Simulation summary

Ni<sub>2</sub>GaOF<sub>5</sub> in Pca2<sub>1</sub> | r2SCAN+U | atomic volume: 10.7 Å3/atom
NaH in Fm-3m, at 6 GPa | DFT-PBEsol | atomic volume: 11.5 Å3/atom [experiment: NaH (Fm-3m) at ambient pressure: volume 14.53 Å³/atom (diffraction)]